First-principles data

When Rb₄LiAgO₄ [C2/m] is calculated with r2SCAN, the theoretical density is 4.85 g/cm³, the signed distance to the hull of all other phases (positive above) is 64 meV atom⁻¹ and the cohesion energy is 3.00 eV/atom. When ZnHfF₆ [R-3] is calculated with PBE, the theoretical density is 4.48 g/cm³, the signed distance to the hull of all other phases (positive above) is -44 meV atom⁻¹ and the cohesion energy is 5.04 eV/atom. When LaFe₂Pt₃ [P6/mmm] is calculated with r2SCAN, the theoretical density is 12.98 g/cm³, the signed distance to the hull of all other phases (positive above) is 88 meV atom⁻¹, the cohesion energy is 5.69 eV/atom and the DOS at EF is 0.51 per eV per atom. When ZrTa₂ [I4/mmm] is calculated with r2SCAN+rVV10, the cell volume per atom is 19.6 Å³/atom. When AlGa₂N₃ [Cc] is calculated with GW (G₀W₀@PBE), the computed band-gap energy is 3.84 eV. Experimentally, AlGa2N3 (alloy, P63mc) has a band gap of 4.09 eV (film, photoluminescence peak). We ran r2SCAN on Ag5Pb2O6 [P1] and found that its maximum local magnetic moment is 0.32 μB, its μ_0M_s is 0.00 T and its energy gain of the FM state over the most stable alternative spin configuration is -14.9 meV per magnetic atom. We ran Boltzmann equation in r2SCAN on monoclinic Sr₂ScSbO₆ (temperature: 300) and found that its average lattice thermal conductivity at 300 K (r2SCAN) is 3.46 W/m·K, its smallest eigenvalue of the κL tensor at 300 K (r2SCAN-BTE) is 3.22 W/m·K, its max/min LTC anisotropy at 300 K (DFT-r2SCAN + BTE) is 1.18, its mode-averaged phonon linewidth normalized by frequency at 300 K with the r2SCAN meta-GGA is 2.5 % and its ratio of coherence conductivity κc to total lattice thermal conductivity κL at 300 K (BTE with the r2SCAN functional) is 15 %. We ran PET-OMat-S (machine-learned potential) on WMo [P4/nmm] and found that its formation energy per atom is -0.01 eV/atom.